Computed values

Mg2Pt (I4/mcm); r2SCAN; electron–phonon mass-enhancement parameter λ: 0.20; share of the total EPC constant due to the three lowest-frequency phonon branches: 27 %; superconducting critical temperature Tc: 0.00 K; anisotropic superconducting transition temperature: 0.00 K; phonon-enhanced Sommerfeld coefficient: 2.3 mJ/(K² mol of formula units); Fermi-level density of states g(EF) summed over spin: 0.27 per eV per atom
PtSbS (P2₁3); PBEsol+SOC; electron–phonon mass-enhancement parameter λ: 0.60; share of the total EPC constant due to the three lowest-frequency phonon branches: 15 %; superconducting critical temperature Tc: 2.3 K; anisotropic superconducting transition temperature: 2.6 K; McMillan Tc: 2.7 K; Tc (Allen-Dynes): 2.7 K [experiment: superconducting temperature 0.15 K (from the onset of zero resistance, on a polycrystal)]